Calculated properties

Calculations on orthorhombic dicalcium cuprate (Ca2CuO3) in Immm (-3% strain applied along the [100] axis) with HSE06 yield an atomic volume of 12.2 Å3/atom. In experiments on unstrained Ca2CuO3 (Immm), the volume is 12.56 Å³/atom (diffraction).